DFT results

Calculations on Pd4SnZr (space group Cmmm) with r²SCAN yield an energy above hull of 60 meV/atom, a cohesive energy of 4.90 eV/atom, a states at Fermi level of 0.41 per eV per atom, an unenhanced Sommerfeld coefficient of 5.82 mJ/(mol K²), a density of 10.49 g/cm³ and a formation energy with spin-orbit coupling of -0.667 eV/atom.
With r²SCAN, we obtain for Al2MgPt2Sc (space group P-3m1) an energy above hull of 65 meV/atom, a cohesive energy of 5.06 eV/atom, a states at Fermi level of 0.44 per eV per atom, an unenhanced Sommerfeld coefficient of 6.24 mJ/(mol K²), a density of 8.55 g/cm³ and a formation energy with spin-orbit coupling of -0.999 eV/atom.
Calculations on Sc2YZr2 (space group P4/mbm) with r²SCAN yield an energy above hull of 106 meV/atom, a cohesive energy of 4.61 eV/atom, a states at Fermi level of 0.88 per eV per atom, an unenhanced Sommerfeld coefficient of 10.35 mJ/(mol K²) and a density of 4.65 g/cm³.
Calculations on C3Ti2V (space group P-3m1) with r2SCAN, harmonic yield a ratio of the lowest phonon gap's upper edge to its lower (1 if there is no gap) by r2SCAN of 1.16, a zero-point energy by r2SCAN of 82.6 meV per atom and a vibrational entropy at 298 K by r2SCAN of 78.0 J/(mol K).
Calculations on Co2LaNSi (space group Cmcm) with PBEsol+DMFT yield an electronic heat capacity coefficient γ of 23.725 mJ/(mol K²).
In experiments on BTa (Cmcm), the heat capacity is 47.34 J/(mol K) (CrB type). With a learned potential, harmonic, at constant volume, on a structure that the potential relaxed and DFT didn't, we obtain for BTa (space group Cmcm) a harmonic heat capacity at 298 K by a learned potential of 37.2 J/(mol K).
In the lab, NbS2 (P63/mmc) shows a Sommerfeld coefficient of 18.39 mJ/(mol K²) (below 10 K, from the heat capacity, on a polycrystal). Calculations on 2H-NbS2 (space group P63/mmc) (+6.75% shear strain between [1-100] and [0001]) with PBEsol+DMFT yield an electronic heat capacity coefficient γ of 7.809 mJ/(mol K²).
With r²SCAN, we obtain for B2BaGeS6 (space group P1) an isochoric heat capacity (50 K) of 44 J/(mol K), an isochoric heat capacity (100 K) of 98 J/(mol K), an isochoric heat capacity (200 K) of 167 J/(mol K), an isochoric heat capacity (298 K) of 201 J/(mol K), an isochoric heat capacity (600 K) of 235 J/(mol K) and an isochoric heat capacity (1000 K) of 244 J/(mol K).